First-principles data

r²SCAN+SOC run on trigonal VMnFe (P3m1, trigonal) finished: total spin magnetisation (μ₀M_spin) = 0.83 T
Stillinger-Weber (force field) run on Cd3SSe2 (P3m1), +3.6% uniaxial strain along [0001] finished: average volume per atom = 27.3 Å³/atom
r²SCAN+rVV10 run on rhombohedral Sc₂PTe (R-3m, rhombohedral) finished: average volume per atom = 21.7 Å³/atom
r²SCAN+U run on Ba2Ni3F10 (C2/m) finished: specific heat c_v at 298 K = 0.509 J g⁻¹ K⁻¹
r²SCAN+rVV10 run on orthorhombic CsNaPdSb₂ (Cmcm, orthorhombic) finished: mean Bader atomic volume of cesium = 37.2 Å^3, mean Bader atomic volume of sodium = 11.1 Å^3, mean Bader atomic volume of palladium = 24.6 Å^3, mean Bader atomic volume of antimony = 42.0 Å^3
SCAN run on tetragonal CoNiP (P4/nmm, tetragonal), +3% isotropic strain within the (100) plane (remark: doubtful: the average over energy may be far from the value at the Fermi level itself, and can even change the other way) finished: electronic density of states near the Fermi level (within about 0.2 eV) = 0.202 states/eV per atom
r2SCAN meta-GGA run on orthorhombic Y₂Co₂Ag (Cmmm, orthorhombic) (remark: metallic, and in good metals electrons carry most of the heat) finished: ratio of bulk modulus to shear modulus = 2.59, longitudinal sound velocity v_L = 4.12 km/s, transverse sound velocity = 2.08 km/s, v_m = 2.33 km/s, Debye temperature = 256 K, minimum lattice contribution to the thermal conductivity = 0.62 W m-1 K-1
HSE06 hybrid DFT run on Sr4NpN5 (I4) finished: theoretical min. direct gap = 2.45 eV, theoretical band gap in the presence of spin-orbit coupling = 1.95 eV, theoretical E_g^dir (with SOC) = 2.15 eV
r²SCAN+rVV10 run on fcc Cu(111) on a cubic GaP(111)B substrate (remark: this method failed a lab check: work of separation) finished: work of separation = 2.18 J/m2
r2SCAN meta-GGA run on rhombohedral Mg₄PdPt₂ (R-3m, rhombohedral) finished: ρλ product along the least favorable axis = 16.5 ×10⁻¹⁶ Ω m²
r2SCAN meta-GGA run on rhombohedral chromium aluminum carbide (R-3m, rhombohedral) finished: electric field gradient (EFG) V_zz at chromium nuclei = 1.32 ×10²¹ V/m², η_Q(Cr) = 0.00, abs(C_Q) for Cr = 4.80 MHz, maximum chromium nuclear quadrupole resonance (NQR) frequency = 2.40 MHz, electric field gradient (EFG) V_zz at aluminum nuclei = -4.10 ×10²¹ V/m², η_Q(Al) = 0.00
r2SCAN meta-GGA run on AlPO4 (I-4) finished: ratio of bulk modulus to shear modulus = 0.90, longitudinal sound velocity v_L = 4.91 km/s, transverse sound velocity = 3.28 km/s, v_m = 3.58 km/s, Debye temperature = 429 K, minimum lattice contribution to the thermal conductivity = 1.0 W m-1 K-1 [lab value: AlPO4 (α-quartz type, P3121): longitudinal speed of sound 5.29 km/s (298 K, Hill average from single-crystal constants, ultrasonic pulse), transverse speed of sound 3.55 km/s (298 K, Hill average from single-crystal constants, ultrasonic pulse), Debye temperature 492.5 K (298 K, from elastic constants, ultrasonic pulse)]
HSE06 hybrid DFT run on 4H-aluminum nitride, C replacing N, 2a (0, 0, 0.31) finished: (+1/0) thermodynamic transition level above the valence band edge = 0.81 eV, (+1/0) thermodynamic transition level below the conduction band edge = 4.50 eV, (0/−1) thermodynamic transition level above the valence band edge = 1.75 eV, (0/−1) thermodynamic transition level below the conduction band edge = 3.56 eV
r²SCAN with HSE06 band edges run on tetragonal BaLa₂ZnO₅ (I4/mcm, tetragonal), Eu replacing La finished: unpaired electron count at charge 0 = 6, unpaired electron count at charge -1 = 7
r²SCAN with HSE06 band edges run on Pb2ZrTiO6 (R3m), Cu on Ti's site, in the growth that favours it most finished: formation energy ΔE_f with the Fermi level at the center of the bandgap = 0.51 eV
r2SCAN meta-GGA run on hexagonal gadolinium(III) hydroxide (P6₃/m, hexagonal) finished: formation energy per atom = -2.06 eV per atom
r2SCAN meta-GGA run on tetragonal La₂FeRh₃As₄ (P-4m2, tetragonal) finished: Rh 4d orbital occupancy per atom = 8.3, centroid of the occupied Rh 4d PDOS (E_F = 0) = -2.83 eV, As 4s orbital occupancy per atom = 1.5, centroid of the occupied As 4s PDOS (E_F = 0) = -11.81 eV, As 4p orbital occupancy per atom = 3.5, centroid of the occupied As 4p PDOS (E_F = 0) = -4.10 eV
r2SCAN meta-GGA run on tetragonal Ti₂V₂Pd (I4/mmm, tetragonal) (remark: metallic, and in good metals electrons carry most of the heat) finished: ratio of bulk modulus to shear modulus = 2.91, longitudinal sound velocity v_L = 5.97 km/s, transverse sound velocity = 2.90 km/s, v_m = 3.25 km/s, Debye temperature = 395 K, minimum lattice contribution to the thermal conductivity = 1.1 W m-1 K-1
r2SCAN meta-GGA run on CsCl-type lead sulphide finished: CIELAB lightness L* = 72, CIELAB a* = 0.00, CIE b* = -7, C* = 7
optB86b-vdW run on PbHfO3 (Pbam) finished: average volume per atom = 14.1 Å³/atom [lab value: volume 14.10 Å³/atom (100 K, diffraction)]
r²SCAN+rVV10 run on LaAcBiN (P4/nmm) finished: N 2p orbital occupancy per atom = 3.9, centroid of the occupied N 2p PDOS (E_VBM = 0) = -2.20 eV
r²SCAN+SOC run on orthorhombic NaYTiO₄ (Pbcm, orthorhombic), holes in the valence band finished: (S²σ/τ)_max at T = 300 K subject to abs(S) ≥ 100 μV/K = 4.5 ×10¹⁰ W/(m K² s)
r2SCAN meta-GGA run on monoclinic zirconium oxide (P2₁/c, monoclinic), complex formed by an O vacancy defect and Ta replacing Zr finished: (+3/+2) thermodynamic transition level above the valence band edge = 2.61 eV, (+2/+1) thermodynamic transition level above the valence band edge = 2.92 eV, (+1/0) thermodynamic transition level above the valence band edge = 3.64 eV, (0/−1) thermodynamic transition level above the valence band edge = 4.05 eV, (−1/−3) thermodynamic transition level above the valence band edge = 4.36 eV
r²SCAN+rVV10 run on Ta3Pd2 (I4/mmm) finished: elastic shear modulus = 68 GPa, elastic modulus (E) = 184 GPa